Computed values

When fluorite-type In2Pt ((111) plane strained biaxially by +2.4%) is calculated with HSE06, the computed band gap is 0.00 eV.
When Zn6TiSc2 (No. 191) is calculated with HSE06 (remark: doubtful: it includes the strain energy of another functional's geometry), the energy of formation is -0.30 eV/atom.
When Mn3O6H (No. 8) is calculated with r2SCAN, the bulk modulus is 153 GPa.
We ran r²SCAN+U on LaFeO4 (I41/amd) and found that its Curie Weiss temperature is 63 K.
We ran r²SCAN+U on FePaAsO5 (C2/c) and found that its electron mass (along b) is 25 m_e and its electron mass (at 18° from c) is 34 m_e.
We ran GW (G0W0 from r²SCAN) on BiCaSr2N (No. 123) and found that its computed least direct gap is 0.88 eV, its quasiparticle weight at valence top is 0.72, its quasiparticle weight at conduction bottom is 0.76, its computed band gap with spin-orbit coupling is 0.57 eV and its computed least direct gap with spin-orbit coupling is 0.57 eV.
When TiMg2 (No. 164) is calculated with r2SCAN, the electrons outside the atoms per formula unit is 1.05.
We ran r2SCAN on Hf2AsN (No. 160) and found that its mean Bader basin volume (Hf) is 13.1 Å³, its mean Bader basin volume (As) is 22.1 Å³ and its mean Bader basin volume (N) is 12.7 Å³.
When BiNbO4 (bismuth niobate) (No. 36) (+2% [010] uniaxial strain) is calculated with PBEsol, the volume is 13.9 Å³/atom. When unstrained BiNbO4 (P-1) is measured, the volume is 13.55 Å³/atom (diffraction).
We ran a dielectric-dependent hybrid with spin–orbit coupling on the interface of LaScO3 with BaTiO3 (substrate: LaScO3(001)) (remark: this method failed a lab check: barrier for electrons) and found that its electron barrier from the first layer into the second is -2.723 eV.
We ran WC on rhombohedral perovskite potassium niobium oxide and found that its computed smallest direct gap is 3.238 eV.
We ran r2SCAN on Cu2MgSnSe4 (copper magnesium tin selenide) (No. 111) and found that its states at the Fermi level per eV per atom of its element (Cu 3d) is 0.069, its states at the Fermi level per eV per atom of its element (Sn 5s) is 0.007, its states at the Fermi level per eV per atom of its element (Sn 5p) is 0.002 and its states at the Fermi level per eV per atom of its element (Se 4p) is 0.039.
When a-Te0.76Sb0.13S0.06Ge0.05 is calculated with r²SCAN+rVV10 (remark: a learned potential made the glass), the density is 5.613 g/cm³, the Young's modulus is 22.030 GPa, the mean coordination is 2.453, the mean bond length is 2.798 Å and the formation energy is 0.050 eV/atom.
When Si(001)/TiSi(101) heterointerface with In atoms occupying Si sites (incorporated dose: 1.69x10^14 at/cm2) is calculated with r2SCAN (remark: an idealized interface; this method failed its lab check), the energy relative to the main interface site (in place of Si, in the interior of TiSi) is 1.69 eV.
When Sn substituting for As in Cd2SiAs4 (No. 62) (multiplicity 4, Wyckoff letter c, fractional position 0.11, 0.25, 0.43) is calculated with r²SCAN with HSE06 band edges, the transition level above valence band (0/-1) is 0.02 eV and the transition level below conduction band (0/-1) is 0.75 eV.
We ran r2SCAN on Mg2Ni3Zn (R-3m) and found that its field gradient Vzz (Mg) is -0.44 ×10²¹ V/m², its field gradient's asymmetry (Mg) is 0.00, its quadrupole coupling size (Mg) is 2.12 MHz, its highest NQR line (Mg) is 0.635 MHz, its field gradient Vzz (Ni) is -4.90 ×10²¹ V/m² and its field gradient's asymmetry (Ni) is 0.26.
We ran r²SCAN+rVV10 on ScMnKTe3 (No. 63) and found that its quadrupole coupling size (Mn) is 14.7 MHz, its highest NQR line (Mn) is 4.06 MHz, its field gradient Vzz (Sc) is 1.71 ×10²¹ V/m², its field gradient's asymmetry (Sc) is 0.12, its quadrupole coupling size (Sc) is 9.08 MHz and its highest NQR line (Sc) is 1.94 MHz.
When SrMnO3 (strontium manganite) (No. 166) is calculated with HSE06, the volume is 11.8 Å³/atom. In experiments on SrMnO3 (P63/mmc), the volume is 11.64 Å³/atom (diffraction).
When a (010)-oriented surface of FeSbTe (No. 14) is calculated with r2SCAN, the work function is 4.61 eV.
We ran r²SCAN+rVV10 on K3In3SnS8 (R-3m) and found that its energy above hull is 6 meV/atom, its cohesive energy is 3.63 eV/atom, its density is 3.73 g/cm³ and its formation energy with spin-orbit coupling is -1.040 eV/atom.
We ran PBEsol on CrTa2Ba3O9 (No. 164) (+1% [0001] uniaxial strain) and found that its net moment is 0.13 μB/atom.
When Li2K3IO6 (No. 12) is calculated with r2SCAN, the electron density of states mass is 0.57 m_e, the effective density of conduction states at 300 K is 1.1e+19 per cm³, the distance to the next conduction band is 3.11 eV, the hole mass is 6.8 m_e, the hole density of states mass is 9.4 m_e and the effective density of valence states at 300 K is 7.2e+20 per cm³.
We ran PBEsol on Ca4AlGa3O10 (Fmm2) and found that its energy of formation is -2.60 eV/atom.
When Ga3PdRu2Sc3 (No. 189) is calculated with r2SCAN, the electrons per atom (filled shells, Sc 3d) is 1.8, the band centre from the Fermi level (filled shells, Sc 3d) is -2.11 eV, the electrons per atom (filled shells, Ru 4d) is 7.5, the band centre from the Fermi level (filled shells, Ru 4d) is -2.09 eV, the electrons per atom (filled shells, Pd 4d) is 9.2 and the band centre from the Fermi level (filled shells, Pd 4d) is -3.78 eV.
We ran r²SCAN with spin–orbit coupling on electrons in ZnSiN2 (I-42d) and found that its Seebeck coefficient at 600 K (doping 1e+18 per cm³) is -499 μV/K, its Seebeck coefficient at 600 K (doping 1e+19 per cm³) is -305 μV/K and its Seebeck coefficient at 600 K (doping 1e+20 per cm³) is -136 μV/K.
We ran r2SCAN on Ir12Zr4B15 (No. 2) and found that its states at the Fermi level per eV per atom of its element (Zr 4d) is 0.30, its states at the Fermi level per eV per atom of its element (Ir 5d) is 0.20 and its states at the Fermi level per eV per atom of its element (B 2p) is 0.093.
When hexagonal close-packed lutetium is calculated with PBE+D3, the volume is 27.8 Å³/atom. When Lu (P63/mmc) is measured, the volume is 29.69 Å³/atom (diffraction).
When Sn4Zn4Ba3 (No. 71) is calculated with r2SCAN, the resistivity times mean free path along worst axis is 179 ×10⁻¹⁶ Ω m².
When Ga4Pd3NiLa2 (No. 115) is calculated with r2SCAN, the resistivity times mean free path along worst axis is 32.8 ×10⁻¹⁶ Ω m².
When holes in AuTbGe (No. 186) is calculated with HSE06, the Seebeck coefficient at 300 K (doping 1e+18 per cm³) is -27 μV/K, the Seebeck coefficient at 300 K (doping 1e+19 per cm³) is -26 μV/K and the Seebeck coefficient at 300 K (doping 1e+20 per cm³) is -10 μV/K.
When BiPd6Mg (No. 123) is calculated with r2SCAN, the computed band gap is 0.00 eV.
We ran HSE06 on SrRhBi (P21/c) and found that its computed band gap is 0.00 eV.